Computed values

tetragonal MgPrSn [I4/mmm] was studied in r2SCAN, where its B0 equals 56 GPa. Within r2SCAN+rVV10 shifted to the HSE06 gap, triclinic C12H23NO6 [P1] is found to have a photon energy at which the direct absorption coefficient reaches 1 μm⁻¹ of 6.26 eV, a calculated blueshift of the absorption onset from the bandgap of 0.05 eV, a photon energy at which the direct absorption coefficient reaches 10 μm⁻¹ of 7.09 eV, an α_dir(589 nm) of 0.00 per μm and an ideal solar conversion efficiency of a 0.5 micron thick PV cell without phonon-assisted absorption of 0.0 %. monoclinic CaPt3Si2 [C2/m] was studied in r2SCAN, where its B0 equals 142 GPa. Within r2SCAN, NbTcCo [Imma] is found to have a D_calc of 9.53 g/cm^3, a signed distance to the hull of all other phases (positive above) of 166 meV per atom, a cohesive energy Ec of 5.92 eV per atom and a N(EF) of 0.67 per eV per atom. trigonal BGaP2 [P3m1] (-1.6% biaxial strain in the (11-20) plane) was studied in r2SCAN (remark: doubtful: the gap is so narrow that the bands may be crossed or inverted), where its calculated smallest valence-to-conduction band gap at the same k-point equals 0.590 eV. Within r2SCAN, orthorhombic As2NbRh [Pnma] is found to have a bare intraband plasma frequency ħω_p of 3.13 eV, a minimum Drude plasma frequency over polarization directions of 2.55 eV, a lowest-energy plasmon of 21.03 eV, a fraction of incident sunlight absorbed by an opaque specimen of 48 %, a T_vis of a 10 nm film of 23 % and a bandwidth of hyperbolic dispersion of 0.00 eV. Within PBEsol with spin–orbit coupling, Ta2Nb3Mo2 [R-3m] is found to have a superconducting gap parameter Δ of 0.41 meV, a relative width of the superconducting gap distribution of 38 %, a London penetration depth λL of 39 nm, a coherence length ξ of 170 nm, an electronic heat capacity coefficient renormalised by electron-phonon coupling of 26 mJ/(K² mol of formula units) and a spin-summed Fermi-level DOS of 1.00 per eV per atom. orthorhombic Fe5PdPt6 [Cmmm] was studied in PET-OMat-S (machine-learned potential) (remark: without LO-TO splitting), where its maximum zone-center phonon frequency (no LO-TO splitting) equals 240 cm⁻¹. Within r2SCAN, SrGa2(P2O7)2 [P-1] (at 300 K) is found to have a κL of 3.2 W/(m·K), a lattice thermal conductivity κl in the absence of isotopic disorder of 3.2 W/(m·K), a lattice contribution to the thermal conductivity with 100 nm grains of 2.6 W/(m·K), a phononic thermal diffusivity of 1.4 mm²/s, a volumetric specific heat at constant volume of 2.25 MJ/(m³ K) and a specific-heat-weighted anharmonic phonon linewidth in percent of frequency of 2.0. Within r2SCAN, tetragonal CaLaPt [P4/mmm] is found to have a bulk resistivity times mean free path along the axis where the product is largest of 34.2 ×10⁻¹⁶ Ω m². Within r2SCAN, orthorhombic Al2FePu [Cmcm] is found to have a B0 of 90 GPa. In3GaP3As [Amm2] (+3% biaxial strain in the (001) plane) was studied in SevenNet-0 (machine-learned potential), where its min. optical phonon freq. at Γ (imag. as negative) equals 57.29 cm⁻¹. Within DD-RSH-CAM, Mg substituting for Al in andalusite (Al2O5Si) (site 4e at 0 0 0.24) (remark: further charges may be stable) is found to have a (0/1-) thermodynamic transition level above the valence band edge of 3.24 eV and a (0/1-) thermodynamic transition level below the conduction band edge of 6.16 eV. tetragonal CaNiSi3 [I4mm] was studied in r2SCAN, where its volume equals 15.9 Å³ per atom. BaPd3Ge [Imma] was studied in r2SCAN, where its Ba 5p electron count per atom (filled states) equals 6.0, its DOS-weighted average of E − EF over occupied Ba 5p states equals -13.57 eV, its Pd 4d electron count per atom (filled states) equals 9.4, its DOS-weighted average of E − EF over occupied Pd 4d states equals -2.93 eV, its Ge 4s electron count per atom (filled states) equals 1.4 and its DOS-weighted average of E − EF over occupied Ge 4s states equals -9.25 eV. FeNbO3 [R-3c] was studied in LDA, where its electronic DOS in a window of about ±0.2 eV centered on the Fermi energy equals 0.947 states/eV per atom, its spin polarization near EF equals -85.03 % and its maximum local spin moment equals 3.177 μ_B. rhombohedral AsIMg2 [R-3m] was studied in r2SCAN+rVV10, where its energy above the convex hull equals 68 meV per atom, its cohesive energy Ec equals 2.91 eV per atom, its D_calc equals 4.21 g/cm^3 and its formation enthalpy with spin-orbit coupling equals -0.871 eV per atom. tetragonal Pd5SiZn [P4/mmm] was studied in r2SCAN, where its elastic stiffness C11 equals 228 GPa, its elastic stiffness C12 equals 143 GPa, its elastic stiffness C13 equals 145 GPa, its elastic stiffness C33 equals 216 GPa, its elastic stiffness C44 equals 59.3 GPa and its elastic stiffness C66 equals 81.7 GPa. triclinic Fe2Mo3NaO12 [P-1] was studied in r2SCAN+U, where its volume equals 14.5 Å³ per atom. Experiment gives Fe2Mo3NaO12 (P-1) a volume of 14.33 Å³/atom (293 K, diffraction). tetragonal Au4ScY3 [P4/mmm] was studied in PBEsol, where its min. optical phonon freq. at Γ (imag. as negative) equals 39.33 cm⁻¹. cubic MgO6SrTaY [F-43m] was studied in HSE06 (remark: doubtful: two programs disagree under PBEsol), where its me* equals 1.06 m₀. cubic potassium niobium oxide [Pm-3m] was studied in HSE06, where its calculated Eg (direct) equals 3.53 eV and its calculated band gap including spin-orbit coupling equals 2.79 eV. Mg substituting for Y in monoclinic CuSe2Y [C2/m] (in the growth that favours it most) was studied in r2SCAN with HSE06 band edges, where its formation energy at the VBM for charge state 0 equals 1.14 eV and its formation energy at the VBM for charge state -1 equals 1.18 eV. Within r2SCAN+rVV10, orthorhombic As4Na6NiW [I222] is found to have a D_calc of 4.24 g/cm^3, a signed distance to the hull of all other phases (positive above) of 61 meV per atom and a cohesive energy Ec of 3.11 eV per atom. Within Stillinger-Weber (force field), rhombohedral Se2Te5Zn7 [R3m] is found to have a min. optical phonon freq. at Γ (imag. as negative) of 27.96 cm⁻¹. monoclinic Cl8Hg2PdTl2 [C2/m] was studied in r2SCAN+rVV10, where its VB1–VB2 splitting equals 0.04 eV. Within r2SCAN+rVV10, trigonal Ag3HfInO5 [P31m] is found to have a volume of 14.7 Å³ per atom. Within r2SCAN+rVV10 shifted to the HSE06 gap, Li3Sc2PuTe6 [C2/m] is found to have a calculated blueshift of the absorption onset from the bandgap of 0.25 eV, a photon energy at which the direct absorption coefficient reaches 10 μm⁻¹ of 2.15 eV, an α_dir(589 nm) of 8.1 per μm and an ideal solar conversion efficiency of a 0.5 micron thick PV cell without phonon-assisted absorption of 26.9 %. Within HSE06, the W 4f7/2 core level of scheelite strontium tungsten oxide is found to have a core-level binding energy referenced to the VBM of 31.89 eV. Within r2SCAN+rVV10, amorphous B35Si33Al32 oxynitride with 38% N (remark: a learned potential made the glass) is found to have a constant-volume specific heat (harmonic approximation, 500 K) of 1.06 kJ/(kg K) and a constant-volume specific heat (harmonic approximation, 600 K) of 1.14 kJ/(kg K). cubic B7Cu3IO13 [F-43c] was studied in r2SCAN, where its D_calc equals 4.61 g/cm^3. In the lab, it shows a density of 4.608 g/cm³ (cubic boracite, X-ray density, X-ray diffraction). Within HSE06, rock-salt germanium monotelluride is found to have a calculated Eg (direct) of 0.44 eV.